DFT results

1. zinc blende GaSb: HSEsol (remark: without LO-TO splitting) top optical phonon 232 cm⁻¹ [measured: highest zone-centre phonon 225.6 cm⁻¹ (zinc blende, Raman scattering)]
2. cubic TiAuZn2 (F-43m): r²SCAN colour CIELAB (L*) 72, colour CIELAB (a*) 3, colour CIELAB (b*) 7, colour CIELAB (C*) 8
3. cubic SrLa2O4 (Fd-3m): HSE volume 19.5 Å³ per atom
4. δ-Pd2Al3 (P-3m1), under 3 GPa pressure: LDA lowest optical phonon at the zone centre (negative if imaginary) 156.2 cm⁻¹
5. tetragonal Mn12Ge5 (I4/m): r²SCAN volume 15.7 Å³ per atom
6. C24H44N2O4 (P-1): r²SCAN+rVV10 electron density of states mass 8.2 m_e, effective density of conduction states at 300 K 5.9e+20 per cm³, distance to the next conduction band 0.99 eV, hole mass 33 m_e, hole density of states mass 15 m_e, effective density of valence states at 300 K 1.4e+21 per cm³
7. orthorhombic FeNiRh (Imm2): r²SCAN states at the Fermi level per eV per atom of its element (Fe 3d) 0.39, states at the Fermi level per eV per atom of its element (Ni 3d) 0.93, states at the Fermi level per eV per atom of its element (Rh 4d) 0.54
8. GaS(0001) on InS(101): r²SCAN+rVV10 work of separation 0.336 J/m², shortest distance across 3.29 Å, interface dipole -0.285 eV
9. MnB4 (Pnnm): r²SCAN shear modulus 263 GPa, Young's modulus 602 GPa, Poisson ratio 0.14, density 4.53 g/cm³, hydrostatic bulk modulus 273 GPa, universal anisotropy index 0.24 [measured: MnB4 (C2/m): density 4.45 g/cm³ (X-ray density); MnB4 (monoclinic, Peierls-distorted, P21/c): bulk modulus 254 GPa (synchrotron powder X-ray diffraction in diamond anvil cell)]
10. K2NpW3O12 (R-3m): r²SCAN+U field gradient Vzz (K) 0.55 ×10²¹ V/m², field gradient's asymmetry (K) 0.00, quadrupole coupling size (K) 0.802 MHz, highest NQR line (K) 0.401 MHz, field gradient Vzz (W) -21.7 ×10²¹ V/m², field gradient's asymmetry (W) 0.63
11. 1:2 ordered perovskite Ba3MgNb2O9: r²SCAN mean electron mass 1.00 electron masses
12. tetragonal Sr2AgAu4Sb3 (P-4m2), cell parameters taken from Ba2AgAu4Sb3: r²SCAN lowest optical phonon at the zone centre (negative if imaginary) -40.97 cm⁻¹
13. cubic BaSi6 (Im-3m): r²SCAN elastic constant (C11) 134 GPa, elastic constant (C12) 48.4 GPa, elastic constant (C44) 5.9 GPa
14. tetragonal Ti4Co4Si7 (I4/mmm): r²SCAN mean Bader charge (Ti) 1.32 e, mean Bader charge (Co) -0.79 e, mean Bader charge (Si) -0.31 e
15. CaAg3F12 (R-3c): r²SCAN nearest neighbours (Ag–F) 1.89 Å, nearest neighbours (Ca–F) 2.23 Å
16. monoclinic Hf2ZrNiPd3As4 (Pm): r²SCAN electrons per atom (filled shells, Hf 5d) 3.0, band centre from the Fermi level (filled shells, Hf 5d) -3.28 eV, electrons per atom (filled shells, Zr 4d) 3.1, band centre from the Fermi level (filled shells, Zr 4d) -2.97 eV, electrons per atom (filled shells, Ni 3d) 8.9, band centre from the Fermi level (filled shells, Ni 3d) -2.07 eV
17. triclinic Mg2V2O7, uniaxial [010] strain of +0.5%: r²SCAN+rVV10 energy relative to the unstrained cell 0.131 meV/atom, uniaxial stress, positive in tension 0.588 GPa
18. monoclinic Ag3BiS3 (P2_1/c), S vacancy, Wyck. 4e, frac. coords [0.44, 0.66, 0.6]: HSE (remark: further charges may be stable) transition level above valence band (+2/0) 0.63 eV, transition level below conduction band (+2/0) 1.25 eV, transition level above valence band (0/-2) 1.56 eV, transition level below conduction band (0/-2) 0.32 eV
19. Pt13In9 (C2/m): r²SCAN bulk modulus 168 GPa
20. Tl2CaCdF6 (P4/mmm): r²SCAN mean Bader charge (Tl) 0.88 e, mean Bader charge (Ca) 1.66 e, mean Bader charge (Cd) 1.49 e, mean Bader charge (F) -0.82 e
21. trigonal ZnCd5SeSTe4 (P3m1), 1/1 SL: GGA-PBEsol volume 30.5 Å³ per atom
22. monoclinic ordered Cs3AuBr0.5Cl1.5 (C2/m): r²SCAN+rVV10 energy above hull 65 meV/atom, cohesive energy 3.03 eV/atom, density 4.36 g/cm³, formation energy with spin-orbit coupling -1.534 eV/atom
23. Ruddlesden-Popper Sr3Fe2O6: r²SCAN+U hole mass (in the ab plane) 0.85 m_e
24. orthorhombic Dy3Tl5 (Cmcm): r²SCAN width of hyperbolic range 0.00 eV, mean interband ε2 from 800 to 2500 nm 45